We ran r2SCAN on hcp calcium metal (unrelaxed symmetry: Cmcm) and found that its ab-plane ρ × λ is 18.34 10⁻¹⁶ Ω m², its c-axis resistivity scaling figure of merit (ρ0λ) is 14.23 10⁻¹⁶ Ω m² and its structural energy difference ΔE relative to the fcc phase is 6.44 meV atom⁻¹.
When Ne2MoS2 in P-3m1 is calculated with r2SCAN+rVV10, the ρ_calc is 3.55 g/cm3, the ΔE vs. competing phases is 15 meV atom⁻¹ and the crystal binding energy relative to isolated atoms is 3.04 eV per atom.
When ordered In0.5Al0.5S in P2_1/c (start: r²SCAN) is calculated with G0W0@r2SCAN, the min. Eg^dir (G0W0, r2SCAN start) is 2.69 eV and the difference between the direct and fundamental band gaps (G0W0 from r2SCAN) is 0.12 eV.
We ran PBEsol on molybdenum dihydride (MoH2) in Fm-3m and found that its ρ_calc is 7.804 g/cm3, its average nearest-neighbour interatomic distance is 1.892 Å, its a-axis length is 4.369 Å and its average distance from the Mo site to its 8 nearest neighbors is 1.892 Å.
When Sn3PI3 in R3m is calculated with r2SCAN+rVV10, the formation energy per atom is -0.23 eV per atom.
We ran r2SCAN on ScAgSe2 in P3m1 and found that its r2SCAN-calculated ε_inf is 8.45.
We ran PBE on Lu2Ni7 in R-3m and found that its atomic volume is 13.8 Å³ per atom.
When Ga2Fe2S5 in P-3m1 is calculated with r2SCAN+rVV10, the maximum atomic magnetic moment μ_max is 3.35 μ_B and the saturation magnetic polarisation Js is 0.00 T.
We ran r2SCAN on InAuPdSb in P3m1 and found that its frequency of the lowest Γ-point optical mode (negative values denote imaginary frequencies) is 71.05 1/cm.
When GaMgLi in P-3m1 is calculated with r2SCAN, the solar absorptance of a flat surface is 34 %, the −ε′/ε″ (300 nm) is 1.86, the optical reflectivity at a wavelength of 300 nm is 76 % and the visible light transmittance of a film 10 nm thick is 9 %.
Experimentally, Sn (diamond cubic (alpha-Sn), Fd-3m) has a highest zone-centre phonon of 198 cm⁻¹ (film, 300 K, Raman spectroscopy). When α-Sn in Fd-3m (+2% uniaxial strain along [111]) is calculated with PBEsol (remark: without LO-TO splitting), the highest optical phonon frequency at Γ is 181 1/cm.
We ran rev-vdW-DF2 on an isolated sheet of GeSn2S3Se3 in Cm (2-layer slab) and found that its direction-averaged hole mass mh (harmonic mean) is 0.530 m_0.
We ran r2SCAN+U on RhMnO4 in P-42_1m and found that its maximum atomic magnetic moment μ_max is 2.54 μ_B, its saturation magnetic polarisation Js is 0.00 T, its magnitude of the spin polarisation P at the Fermi energy is 0.0 % and its energy by which FM order is favored over the best competing order is -5 meV per magnetic atom.
When LiCrSnO4 in Imma is calculated with r2SCAN, the formation energy per atom is -2.15 eV per atom.
We ran HSE06 on CdBaPF in P4/nmm and found that its magnetic moment per atom is 0.00 μB/atom.
Experiment gives CaMoO4 (I41/a) a C33 of 126 GPa (single crystal, 293 K), a C44 of 36.9 GPa (tetragonal 4/m, single crystal), a Poisson's ratio of 0.291 (293 K, Hill average from single-crystal elastic constants), a longitudinal speed of sound of 5.601 km/s (tetragonal, single crystal, 298 K, Hill average of single-crystal constants, adiabatic, ultrasonic pulse), a transverse speed of sound of 3.066 km/s (tetragonal, single crystal, 298 K, Hill average of single-crystal constants, adiabatic, ultrasonic pulse) and a Debye temperature of 432.8 K (298 K, from elastic constants, Hill average from single-crystal elastic constants, ultrasonic pulse). When scheelite-type CaMoO4 in I41/a is calculated with PBEsol, the single-crystal elastic constant C33 is 126.8 GPa, the single-crystal elastic constant C44 is 33.00 GPa, the Poisson's ratio (Voigt–Reuss–Hill average) is 0.306, the longitudinal wave speed cL in a polycrystal is 5.498 km/s, the transverse elastic wave velocity in the polycrystal is 2.905 km/s and the Debye temperature ΘD from the average sound velocity is 413.4 K.